1. As2LiRb2Sn in Ibam, no. 72: r²SCAN+rVV10 formation energy per atom -0.54 eV per atom
2. K4Na4OSSe2 in I4mm, no. 107: LAK formation energy per atom -1.26 eV per atom
3. HfNa2S6Y2 in C2/m, no. 12: r2SCAN formation energy per atom -2.04 eV per atom
4. MnO2Zn in I-42d, no. 122: r²SCAN+U formation energy per atom -1.82 eV per atom
5. Hf6In2N in P-3m1, no. 164: r²SCAN+D3(BJ) formation energy per atom -0.60 eV per atom
6. CaCd2Te5Zn2 in R3m, no. 160: PET-OMat-S (machine-learned potential) formation energy per atom -0.61 eV per atom
7. BC3Ti3 in P4/mmm, no. 123: PBEsol formation energy per atom -0.79 eV per atom
8. SiSrZn in P63/mmc, no. 194: PBEsol formation energy per atom -0.45 eV per atom
9. CoGa3 in P42/mnm: r2SCAN formation energy per atom -0.20 eV per atom; vs measured: formation enthalpy = -117.6 kJ/mol, or -0.3047 eV/atom (powder, 298 K, direct synthesis calorimetry)
10. InPaRu in C2/m, no. 12: r2SCAN formation energy per atom -0.53 eV per atom
11. As2Ba2CoO8 in P-1, no. 2: r²SCAN+U formation energy per atom -2.20 eV per atom
12. Ag2S3Sb in Imm2, no. 44: r²SCAN+rVV10 formation energy per atom -0.15 eV per atom